First-principles data

Compound & Space group & Case & Functional & Remark & Result & experiment \\
\hline
KYbSiS4 & P21 & at 600 K & DFT (r2SCAN) & - & median speed (heat carriers along the best direction) 1.8 km/s; median lifetime (heat carriers along the best direction) 3.8 ps & - \\
In3PO4 & P63 & - & hybrid DFT (HSE06) & - & electronic permittivity 6.40; refractive index 2.53; birefringence 0.441; reflectance below the gap 0.188; electronic polarisability 22.3 Å³ per formula unit & - \\
BaMn2As2 & I4/mmm & (101) surface, ending in As over Mn & DFT (r2SCAN) & - & moment within spheres of topmost atoms (Mn) 4.02 μB & - \\
YNiGe2 & Cmcm & - & DFT (r2SCAN) & - & resistivity times mean free path along worst axis 23.2 ×10⁻¹⁶ Ω m² & - \\
CuGaZrS3 & Cmcm & - & DFT (r2SCAN) & - & hole mass (along b) 0.28 m_e; hole mass (along a) 0.55 m_e; hole mass (along c) 0.67 m_e & - \\
Sc4Co3Ga & P4/mmm & - & DFT (PBEsol) & - & lattice constant a 3.110 Å; lattice constant c 12.83 Å; density 5.708 g/cm³; mean distance to the nearest neighbour 2.685 Å; mean distance from Sc to its 13 nearest neighbours 2.864 Å & - \\
KEuHgBi & F-43m & - & r2SCAN+rVV10 & - & nearest neighbours (Eu–Hg) 3.47 Å; nearest neighbours (K–Bi) 3.47 Å; nearest neighbours (K–Hg) 3.47 Å & - \\
MgAl2SnO6 & R3 & - & rigid-ion Morse (force field) & without LO-TO splitting & top optical phonon 833 cm⁻¹ & - \\
Zr4Rh7Ge6 & Im-3m & - & DFT (r2SCAN) & - & volume 15.9 Å³ per atom & - \\
terbium iron garnet (Tb3Fe5O12) & - & - & RPBE & - & volume 12.4 Å³ per atom & volume 12.02 Å³/atom (diffraction) \\
EuCoOSe & P63mc & - & DFT (r2SCAN) & - & wavelength (dip in reflectance) 580 nm; reflectance (dip in reflectance) 13 % & - \\
Cs2SiP2 & Ibam & - & hybrid DFT (HSE06) & - & calculated band gap 2.04 eV & - \\
zircon TbVO4 & - & holes & r2SCAN + spin-orbit coupling & - & Seebeck coefficient at 900 K (doping 1e+18 per cm³) 881 μV/K; Seebeck coefficient at 900 K (doping 1e+19 per cm³) 683 μV/K; Seebeck coefficient at 900 K (doping 1e+20 per cm³) 484 μV/K; Seebeck coefficient at 900 K (doping 1e+21 per cm³) 288 μV/K & - \\
trigonal BaMg2Sb2(0001) on top of tetragonal CdAs2(100) & - & - & r2SCAN+rVV10 & - & work of separation 0.90 J/m²; shortest distance across 2.59 Å; interface dipole -0.49 eV & - \\
HfRhAl & Pnma & - & DFT (r2SCAN) & - & states at Fermi level with spin-orbit coupling 0.36 per eV per atom; cohesive energy with spin-orbit coupling 5.82 eV/atom & - \\
hcp Cd & P63/mmc & - & revPBE+D3, Reuss's bound, as under hydrostatic pressure & - & bulk modulus 55 GPa & bulk modulus 46.7 GPa (hcp) \\
C10H9N3O2 & P21 & - & r2SCAN+rVV10 & - & energy of formation -0.18 eV per atom & - \\
VO & Pm-3m & double counting: following, bands: pbesol, kelvin: 600 & PBEsol+DMFT at 600 K & - & magnetic ions' share of the states at the poorer edge of the gap by DMFT, taken as 0 if there is no gap or a wide band sets it 0.00 % & - \\
CoPt3Al4 & R3 & at 1.5 GPa & PET-OMat-S (machine-learned potential) & - & lowest optical phonon at the zone centre (negative if imaginary) 94.22 cm⁻¹ & - \\
Ca2SiS4 & Pnma & S vacancy, site 8d at 0.17 0.54 0.27 & r2SCAN with HSE06 band edges & further charges may be stable & unpaired electrons (charge +2) 0.00; unpaired electrons (charge +1) 1; unpaired electrons (charge 0) 0.00 & - \\
KNaWS4 & P21/m & - & r2SCAN+rVV10 & - & energy above hull 0.0 meV/atom; cohesive energy 4.31 eV/atom; density 3.37 g/cm³; formation energy with spin-orbit coupling -1.046 eV/atom & - \\
Cu2ZnSiTeS3 & Cm & - & DFT (r2SCAN) & without LO-TO splitting & top optical phonon 479 cm⁻¹ & - \\
K2Na2GeO4 & C2/m & on the lattice of K2Na2SnO4 & DFT (PBEsol) & - & lowest optical phonon at the zone centre (negative if imaginary) -233.0 cm⁻¹ & - \\
Y5SnBi4 & I4/m & - & r2SCAN+rVV10 & metallic, and in good metals electrons carry most of the heat & bulk over shear modulus 2.03; longitudinal sound speed 3.64 km/s; transverse sound speed 1.98 km/s; mean sound speed 2.21 km/s; Debye temperature 210 K; minimum lattice thermal conductivity 0.43 W/(m K) & - \\